Computed values

Compound & Space group & Case & Theory & Remark & Result & observed \\
\hline
amorphous 72.8SnO$_2$–15.6Ga$_2$O$_3$–11.6ZnO (mol%) & - & - & r²SCAN+rVV10 & a learned potential made the glass & harmonic vibrational heat capacity per unit mass at 100 K 0.168 J g⁻¹ K⁻¹; harmonic vibrational heat capacity per unit mass at 150 K 0.252 J g⁻¹ K⁻¹; harmonic vibrational heat capacity per unit mass at 200 K 0.318 J g⁻¹ K⁻¹; harmonic vibrational heat capacity per unit mass at 250 K 0.368 J g⁻¹ K⁻¹; harmonic vibrational heat capacity per unit mass at 300 K 0.404 J g⁻¹ K⁻¹; harmonic vibrational heat capacity per unit mass at 400 K 0.452 J g⁻¹ K⁻¹ & - \\
HfTiTl4Al6 & Pmm2 & - & r2SCAN meta-GGA & - & mean atomic volume 20.7 A^3/atom & - \\
monoclinic CaAu$_3$Al$_3$ & P2$_1$/m, no. 11 & - & r2SCAN meta-GGA & - & EFG V$_{zz}$ (Ca) -1.55 ×10²¹ V/m²; η of the EFG at Ca 0.93; unsigned quadrupole coupling constant (QCC) of Ca 1.53 MHz; highest Ca NQR frequency 0.298 MHz & - \\
FeCo5Pt6 & Immm & - & r2SCAN meta-GGA & - & η of the EFG at Fe 0.50 & - \\
Li4BiMnO6 & C2 & - & HSE06 hybrid DFT & - & calculated smallest valence-to-conduction band separation at the same k-point 2.35 eV; calculated electronic band gap E$_g$ with SOC included 2.20 eV & - \\
L12 Fe3Ga & Pm-3m & -2% biaxial strain in the (001) plane & vdW-DF2 & - & lowest optical phonon frequency at Γ (imaginary shown as negative) 153.9 cm-1 & - \\
hexagonal AuCu$_3$ & P6$_3$/mmc, no. 194 & - & DFT-LDA & - & heat of formation -0.04 eV atom⁻¹ & AuCu3 (Pm-3m): formation enthalpy -28.45 kJ/mol (quoted from Orr) \\
amorphous Ge23As17Se60 & - & - & r²SCAN+rVV10 & a learned potential made the glass & density ρ 4.24 g/cm3 & - \\
Ta4VMn5 & P4/mmm & - & DFT (PBEsol) & - & lowest optical phonon frequency at Γ (imaginary shown as negative) 50.99 cm-1 & - \\
chalcopyrite ZnGeAs$_2$ & I$\bar{4}$2d, no. 122 & - & HSE06+D3 & - & heat of formation -0.18 eV atom⁻¹ & formation enthalpy -73.2 kJ/mol \\
Ca4Al6O13 & I-43m & at 600 K & r2SCAN meta-GGA & - & phonon frequency at which cumulative κ$_{lat}$ reaches 50% of the total 59 cm-1; phonon frequency at which cumulative κ$_{lat}$ reaches 90% of the total 311 cm-1 & - \\
KMnVF6 & P312 & - & CHGNet 0.3.0 (machine-learned potential) & without LO-TO splitting & highest phonon wavenumber at q = 0 (without LO–TO splitting) 392 cm-1 & - \\